First-principles data

Mg3ZnO4 [Pm-3m], Li on Mg's site, in the growth that favours it most
functional: r2SCAN with HSE06 band edges
formation energy at the VBM for charge state 0: 1.40 eV
formation energy at the VBM for charge state -1: 1.48 eV

C6H4N4S [Pbcn]
functional: r2SCAN+rVV10
m_e* along a: 2.1 m₀
conduction-band effective mass along c: 3.2 m₀
electron effective mass along b: 3.9 m₀

Gd0.25Y0.75TaO4 [C2/c], random alloy
functional: HSE06
calculated E_g: 5.73 eV

CsAgSe4 [P2_12_12_1, #19]
functional: HSE06
calculated E_g: 2.06 eV
expt.: band gap 1.63 eV (optical diffuse reflectance)

Ba2Bi2O5 [Ima2, #46]
functional: r²SCAN
average volume per atom: 19.7 Å3/atom

Li4SrP2 [R-3m, #166]
functional: HSE06
calculated E_g: 1.65 eV

NpAsSe (001) [P2_1/m, #11], outermost layer Se, subsurface Np
functional: r²SCAN
half the trace of the surface stress tensor (tensile positive): 2.7 N/m

La2Cu2SnSi [P-6m2, #187]
functional: r²SCAN
reflectance dip wavelength: 480 nm
reflectance at the dip: 39 %

PbIn2NpCl8 [P2/m, #10]
functional: r2SCAN+rVV10
convex hull distance ΔE_hull: 145 meV per atom
cohesive energy (E_coh): 3.55 eV atom⁻¹
density: 4.25 g/cm3
energy of formation including the spin-orbit interaction: -1.533 eV atom⁻¹

actinium dihydride (111) grown on Cu2MgSiS4 (010)
functional: r2SCAN+rVV10
smallest cross-interface atomic separation: 1.62 Å
interface dipole potential: -1.26 eV

Ga2TcCl6 [Fm-3m]
functional: HSE06
calculated E_g^dir: 3.16 eV

Rh4Pt5Zn [P4/mmm]
functional: r²SCAN
magnetic moment: 0.00 μ_B/atom